Calculated properties

1. zinc-blende SiGe (F-43m), Sn on Ge's site next to interstitial H, an ordered alloy: DFT (r2SCAN) (remark: Sn_Ge–H_i(+1) can rearrange into a lower defect) transition level above valence band (+1/-1) 0.25 eV
2. C24H32Cl4N8O2Pt (P-1): r2SCAN+rVV10 hole mass (at 8° from c) 34 m_e
3. γ-Ba4Ta2O9 (P63/m): optPBE-vdW calculated smallest direct gap 4.130 eV
4. Zr2MoIn (P4/mmm): DFT (PBEsol) volume 19.8 Å³ per atom
5. Nb5B2As (I4/mcm): DFT (r2SCAN) formation energy -0.75 eV per atom
6. RbRhSe2 (R-3m): DFT (PBEsol) elastic constant C13 36.43 GPa, elastic constant C33 72.69 GPa, elastic constant C44 30.46 GPa, Poisson's ratio (Hill average) 0.275, longitudinal speed of sound in a polycrystal 4.031 km/s, transverse speed of sound in a polycrystal 2.247 km/s
7. amorphous InAsTe (atomic ratio In:As:Te = 20:8:72): r2SCAN+rVV10 (remark: a learned potential made the glass; its conductivities tend to be high) Cahill-Pohl minimum thermal conductivity at 300 K 0.24 W/(m K), Cahill-Pohl minimum thermal conductivity at high temperature 0.25 W/(m K), longitudinal speed of sound 2.29 km/s, transverse speed of sound 1.23 km/s
8. B2 TiRh: DFT (r2SCAN) volume 14.8 Å³ per atom; vs experimental value: TiRh (P4/mmm): volume = 14.95 Å³/atom (diffraction)
9. Al3N2P (I-4m2): PET-OMAD-S (machine-learned potential) volume 13.2 Å³ per atom
10. Ni7As (Fm-3m): DFT (r2SCAN) mean Bader charge (Ni) 0.02 e, mean Bader charge (As) -0.15 e
11. MnAu7In2Sb2 (I4/mmm): hybrid DFT (HSE06) calculated band gap 0.00 eV
12. (0001) TlScMo2O8 surface (P-3m1), terminated by a half layer of Tl, with O beneath, from the bulk band edges: DFT (r2SCAN) surface ionization energy 7.47 eV
13. (100) In4GaP5 surface (I-4), 18.3 Å film: DFT (PBEsol) surface energy 0.98 J/m²
14. CsCl-type BaSe: r2SCAN+rVV10 formation energy -2.24 eV per atom; vs experimental value: BaSe (cubic, Fm-3m): formation enthalpy = -364 kJ/mol
15. Ag2HgGeSe2S2 (C2): G0W0@r2SCAN (with r2SCAN's spin-orbit coupling added) calculated least direct gap by G0W0 with spin-orbit coupling 1.05 eV, calculated excess of the least direct gap over the band gap by G0W0 with spin-orbit coupling 0.00 eV
16. V5S2 (I4/mmm): rVV10 lowest optical phonon at the zone centre (negative if imaginary) 39.78 cm⁻¹